Measured properties

Experiments find that LiGdCl4 (I41/a, Z = 4, diffraction) has a conventional cell volume of 549.8 Å³.
Experiment gives UGa (Cmcm, 32 atoms per cell, diffraction) a conventional cell volume of 673 Å³.
Experiments find that Mn2CdO4 (hausmannite type, I41/amd, Z = 4) has a conventional cell volume of 333.2 Å³.
Experiments find that Pr2Fe17 (rhombohedral Th2Zn17-type, R-3m, hexagonal axes, 57 atoms per cell, 300 K, hexagonal setting, X-ray diffraction) has a conventional cell volume of 795 Å³.
Experiment gives CoTePb2O6 (Fm-3m, 40 atoms per cell, diffraction) a conventional cell volume of 513 Å³.
Experiments find that FeBO3 (rhombohedral calcite structure, R-3c, hexagonal axes, 30 atoms per cell, single crystal) has a conventional cell volume of 268.6 Å³.
Experiment gives ZrAsPd (Pmmn, Z = 10, diffraction) a conventional cell volume of 501.6 Å³.
Experiment gives CuAlO2 (delafossite, R-3m, hexagonal axes, 12 atoms per cell, powder X-ray diffraction) a conventional cell volume of 118.6 Å³.
Experiments find that NbC (B1 (NaCl), Fm-3m, Z = 4, MC_x) has a conventional cell volume of 89.25 Å³.
Experiment gives V8C7 (cubic, ordered carbon vacancies, P4332, Z = 4) a conventional cell volume of 575.9 Å³.
Experiment gives Ta3Be2 (U3Si2 type, P4/mbm, Z = 2) a conventional cell volume of 140.3 Å³.
Experiments find that Gd3GaFeS7 (P63, 24 atoms per cell, 293 K, X-ray diffraction) has a conventional cell volume of 498.7 Å³.
Experiment gives C2H6O4N5Cl (P-1, 36 atoms per cell, 150 K, diffraction) a conventional cell volume of 352.8 Å³.
Experiment gives Ba2F2Fe2OS2 (I4/mmm, 18 atoms per cell) a conventional cell volume of 324.6 Å³.
Experiment gives C5H6O5N2 (P-1, Z = 2, 298 K, diffraction) a conventional cell volume of 342.2 Å³.
Experiment gives NiS (millerite, R3m, hexagonal axes, 18 atoms per cell, hexagonal setting, crystal structure quoted from earlier work) a conventional cell volume of 252 Å³.
Experiment gives Ca (bcc, Im-3m, 2 atoms per cell, 888 K, sample contained 0.1% Mg, X-ray diffraction) a conventional cell volume of 90.4 Å³.
Experiment gives TaPt3 (P21/m, 16 atoms per cell, diffraction) a conventional cell volume of 245.6 Å³.
Experiment gives Bi2MoO6 (Pca21, Z = 4, diffraction) a conventional cell volume of 489.2 Å³.
Experiments find that La4Rh3 (anti-Th3P4 type, I-43d, 28 atoms per cell, 41.5 to 42.5 at% Rh, X-ray diffraction) has a conventional cell volume of 710.2 Å³.
Experiments find that CeRh2Si2 (ThCr2Si2-type tetragonal, I4/mmm, Z = 2, literature value) has a conventional cell volume of 170.3 Å³.
Experiment gives C9H2Cl2N2S2 (P-1, 34 atoms per cell, 93 K, diffraction) a conventional cell volume of 457.8 Å³.
Experiments find that ScAs (NaCl type, Fm-3m, Z = 4) has a conventional cell volume of 162.8 Å³.
Experiments find that LaF3 (P-3c1, 24 atoms per cell, diffraction) has a conventional cell volume of 331.1 Å³.